First-principles data

Q: What does DFT-r2SCAN give for HgIr2S5 (C2/m)?
A: The G is 27 GPa and the modulus of elasticity is 70 GPa.

Q: What does DFT-r2SCAN give for MoP2 (C2/m)?
A: The G is 125 GPa, the modulus of elasticity is 307 GPa, the Poisson's ratio (μ) is 0.22, the ρ_calc is 5.97 g/cm3, the bulk modulus under hydrostatic loading is 184 GPa and the universal anisotropy index A^U is 0.34.
Measurements on MoP2 (Cmc21) find a bulk modulus of 238 GPa (equation-of-state fit to compression data).

Q: What does DFT-r2SCAN give for SrAg3In9 (C2/m)?
A: The G is 7.3 GPa, the modulus of elasticity is 20.9 GPa, the Poisson's ratio (μ) is 0.43, the ρ_calc is 7.60 g/cm3, the bulk modulus under hydrostatic loading is 49.9 GPa and the universal anisotropy index A^U is 3.2.

Task: estimate the r2SCAN+U result for Na2MnU2(C2O4)6·4H2O (P-1).
Answer: G 18.7 GPa, modulus of elasticity 49.1 GPa, Poisson's ratio (μ) 0.31, ρ_calc 3.32 g/cm3, bulk modulus under hydrostatic loading 41.8 GPa and universal anisotropy index A^U 1.9

Task: estimate the DFT-r2SCAN result for Mg2MnS6Sc2 (C2/m).
Answer: G 43.7 GPa, modulus of elasticity 108 GPa, Poisson's ratio (μ) 0.23, ρ_calc 3.00 g/cm3, bulk modulus under hydrostatic loading 66.6 GPa and universal anisotropy index A^U 0.06

Q: What does DFT-r2SCAN give for KPt2S3 (R-3m)?
A: The G is 17.4 GPa, the modulus of elasticity is 45.2 GPa, the Poisson's ratio (μ) is 0.30, the ρ_calc is 6.27 g/cm3, the bulk modulus under hydrostatic loading is 31.7 GPa and the universal anisotropy index A^U is 3.2.
Experiment gives KPt2S3 (phase not stated) a density of 6.44 g/cm³ (288 K).

Q: What does r2SCAN+U+rVV10 give for Ni2O8Te3 (C2/c)?
A: The G is 41 GPa and the modulus of elasticity is 101 GPa.

Q: What does DFT-r2SCAN give for Fe2IrZn (P4/mmm)?
A: The G is 75.1 GPa, the modulus of elasticity is 200 GPa, the Poisson's ratio (μ) is 0.33, the ρ_calc is 11.8 g/cm3, the bulk modulus under hydrostatic loading is 194 GPa and the universal anisotropy index A^U is 2.6.

Q: What does r2SCAN+rVV10 give for Hf5Sn4 (P63/mcm)?
A: The G is 73 GPa and the modulus of elasticity is 182 GPa.

Q: What does r2SCAN+rVV10 give for C11H9NO2 (P-1)?
A: The G is 4.6 GPa, the modulus of elasticity is 12.3 GPa, the Poisson's ratio (μ) is 0.35, the ρ_calc is 1.48 g/cm3, the bulk modulus under hydrostatic loading is 12.5 GPa and the universal anisotropy index A^U is 10.

Task: estimate the DFT-r2SCAN result for Ca2PdRuSn4 (Amm2).
Answer: G 36.7 GPa, modulus of elasticity 94.1 GPa, Poisson's ratio (μ) 0.28, ρ_calc 7.01 g/cm3, bulk modulus under hydrostatic loading 69.6 GPa and universal anisotropy index A^U 0.93

Task: estimate the DFT-r2SCAN result for NaCl-type BiLa.
Answer: G 30 GPa and modulus of elasticity 75 GPa

Q: What does DFT-r2SCAN give for Sc8Ti9TaB36 (R-3m)?
A: The G is 247 GPa and the modulus of elasticity is 548 GPa.

Task: estimate the DFT-r2SCAN result for FeMn3 (P1).
Answer: G 57 GPa and modulus of elasticity 137 GPa

Q: What does DFT-r2SCAN give for double perovskite IrO6Sr2Y (P21/c)?
A: The G is 59 GPa.

Task: estimate the DFT-r2SCAN result for GeInPd4 (Pmc21).
Answer: G 45 GPa and modulus of elasticity 123 GPa

Q: What does r2SCAN+rVV10 give for C4H6O3 (P21/c)?
A: The G is 8.6 GPa, the modulus of elasticity is 21.4 GPa, the Poisson's ratio (μ) is 0.25, the ρ_calc is 1.58 g/cm3, the bulk modulus under hydrostatic loading is 13.3 GPa and the universal anisotropy index A^U is 1.6.

Task: estimate the r2SCAN+U result for Ag2CoF6Zn (P21/c).
Answer: G 25.3 GPa, modulus of elasticity 69.9 GPa, Poisson's ratio (μ) 0.38, ρ_calc 6.04 g/cm3, bulk modulus under hydrostatic loading 99.2 GPa and universal anisotropy index A^U 0.09

Task: estimate the DFT-r2SCAN result for Nb2VMn3 (P63/mmc).
Answer: G 81.4 GPa, modulus of elasticity 203 GPa, Poisson's ratio (μ) 0.25, ρ_calc 7.63 g/cm3, bulk modulus under hydrostatic loading 134 GPa and universal anisotropy index A^U 0.12

Q: What does r2SCAN+rVV10 give for RaCu2TiS4 (P3121)?
A: The G is 26 GPa and the modulus of elasticity is 70 GPa.

Q: What does DFT-r2SCAN give for AsHNa4O5 (Pnma)?
A: The G is 29.6 GPa, the modulus of elasticity is 74.5 GPa, the Poisson's ratio (μ) is 0.26, the ρ_calc is 3.05 g/cm3, the bulk modulus under hydrostatic loading is 50.8 GPa and the universal anisotropy index A^U is 0.14.

Task: estimate the r2SCAN+rVV10 result for C20H26CoF8N4O10 (P-1).
Answer: G 6.8 GPa, modulus of elasticity 18.1 GPa, Poisson's ratio (μ) 0.33, ρ_calc 1.75 g/cm3, bulk modulus under hydrostatic loading 15.7 GPa and universal anisotropy index A^U 2.7

Task: estimate the DFT-r2SCAN result for P3SSc8Te4 (R-3m).
Answer: G 56.2 GPa, modulus of elasticity 137 GPa, Poisson's ratio (μ) 0.22, ρ_calc 4.74 g/cm3, bulk modulus under hydrostatic loading 82.9 GPa and universal anisotropy index A^U 0.37

Task: estimate the DFT-r2SCAN result for mullite-type Bi2Fe4O9.
Answer: G 45 GPa and modulus of elasticity 115 GPa